First-principles data

formula  symmetry  method  result  experimental value
Cs₆NiSi₂S₈  P-1  HSE06  theoretical minimum vertical gap between the valence and conduction bands 3.09 eV; theoretical electronic band gap E_g with SOC included 3.08 eV  -
RbYS₂  R-3m  HSE06@PBE  theoretical VBM–CBM gap 3.3 eV  RbYS2 (R-3m): band gap 4.04 eV (doped, band edge in photoluminescence excitation)